First-principles data

compound, symmetry, system, method, V/N [Å³/atom], measured
O₈P₂PuRb₃, C2/m, -, r²SCAN+U, 16.9, -
NiPd₃Si₄, P2₁/m, -, DFT (r2SCAN), 14.1, -
BaCaZn2Si2, P-3m1, -, hybrid DFT (HSE06), 24.0, -
TiNbMo4, Cmmm, -, DFT (r2SCAN), 16.0, -
S₂Te₂TiW, P-6m2, under uniaxial strain of +2% in the [11-20] direction, optPBE-vdW, 23.5, -
Mn5Ni, Amm2, -, DFT (r2SCAN), 13.4, -
ordered Ga₀.₅Al₀.₅P, P3m1, under uniaxial strain of +1% in the [11-20] direction, MACE-MPA-0 (machine-learned potential), 21.0, -
inverse Heusler FeGaTi₂, F-43m, -, DFT (r2SCAN), 13.8, -
ordered AlSb₀.₆As₀.₄, Cm, +2.25% (001) biaxial strain, DFT (r2SCAN), 27.4, -
ordered Mg₀.₅Hg₀.₅Se₀.₅Te₀.₅, R3m, -, DFT (r2SCAN), 31.0, -
Fe6CoPd12, R-3, -, DFT (r2SCAN), 14.1, -
NiSi₃, R-3m, -, DFT (r2SCAN), 15.8, -
Ce₄H₄N₅Th, I-4, -, DFT (r2SCAN), 14.6, -
C6H10Cu2N20, P21/c, -, r²SCAN+rVV10, 10.3, "volume = 10.66 Å³/atom (298 K, diffraction)"
HfO₈Th₃, Pm-3m, -, DFT (r2SCAN), 13.7, -
InMnTe₃Y, Cmcm, -, r²SCAN+rVV10, 31.4, -
Sr2Zn3In4Ga, P-4m2, -, DFT (r2SCAN), 24.0, -
Fe₃Fr₂S₄, Ibam, -, r²SCAN+rVV10, 24.8, -
Cs₂Cu₁₀Na₁₀Pt₁₃, C2/m, -, DFT (r2SCAN), 19.2, -
O₄Pb₂Ti, Pnma, -, DFT (r2SCAN), 17.8, -
KBi2NbO6, C2/m, -, MACE-MPA-0 (machine-learned potential), 16.6, -
O₉P₂Sr₂Ti, Cc, -, DFT (r2SCAN), 12.2, -
Cs2Co2PtTe6, P21/c, -, DFT-PBEsol, 30.9, -
AlIr₂SbTa₂, I-42d, -, DFT (r2SCAN), 19.0, -
CdCl₆RhTl, P312, +0.5% (10-10) biaxial strain, PET-OMAD-S (machine-learned potential), 27.6, -
In2Se, Cmcm, -, PET-OMat-S (machine-learned potential), 28.7, -
rock-salt YTe, Fm-3m, -, DFT-PBEsol, 28.1, volume = 28.30 Å³/atom (diffraction)
Al₂Ge₂O₇, C2/c, -, DFT-PBEsol, 11.6, volume = 11.39 Å³/atom (diffraction)
Al₃CaO₇Sc, P-1, -, hybrid DFT (HSE06), 13.5, -
Np₂PuRb₃Te₆, P-31m, -, r²SCAN+rVV10, 39.2, -
Pt₂Te, Cmcm, -, r²SCAN+rVV10, 20.7, -
BaCuNpSe₃, P2₁/m, -, r²SCAN+rVV10, 26.5, -